wurtzite ZnS (P63mc) by optB86b-vdW => K0 74 GPa; vs experiment: bulk modulus 76 GPa (single crystal)
Cs2PdPt2S4 (Fmmm) by HSE => calculated smallest direct gap 2.00 eV, calculated band gap including spin-orbit coupling 1.94 eV, calculated min. direct gap (incl. SOC) 1.94 eV
Fe3Co3Ni2 (Fmmm, No. 69) by GGA-PBEsol => K0 213 GPa
Pd4Ag3Zn2 (C2/m) by r²SCAN => Vzz(Zn) 2.07 ×10²¹ V/m², EFG asymmetry parameter η at the Zn site 0.44, Zn quadrupolar coupling constant CQ (absolute value) 6.12 MHz, highest pure quadrupole resonance frequency of zinc 1.77 MHz
Ba6InAl (I4/mmm, No. 139) by r²SCAN => ρλ product along the least favorable axis 177 ×10⁻¹⁶ Ω m²
SrPtGeO5 (C2/c), electrons by r²SCAN with spin–orbit coupling (remark: The undoped crystal's own electrons and holes change the coefficient by 10 μV/K or more up to 10¹⁸ per cm³ at 600 K and up to 10¹⁹ at 900 K, and the second set's often at heavier doping and lower temperature too. Those values hang on the gap, and on giving electrons and holes the same relaxation time. r2SCAN usually makes a gap too narrow. HSE06 gives these bands a gap of 1.90 eV) => S (900 K, doping 1e+18 cm⁻³) -98 μV/K, S (900 K, doping 1e+19 cm⁻³) -226 μV/K, S (900 K, doping 1e+20 cm⁻³) -261 μV/K, S (900 K, doping 1e+21 cm⁻³) -113 μV/K
La2PdGa3 (Fmmm) by r²SCAN => ε1 at 633 nm 0.54, imaginary relative permittivity (2nk) at 633 nm 13
CaAu8Sn2 (Immm) by r²SCAN => unscreened Drude plasma energy 5.41 eV, minimum Drude plasma frequency over polarization directions 4.68 eV, lowest plasmon frequency 10.65 eV, plasmonic figure of merit −ε′/ε″ at 633 nm 0.83, opaque-surface solar absorptance α_sol 27 %, VLT (10 nm film) 25 %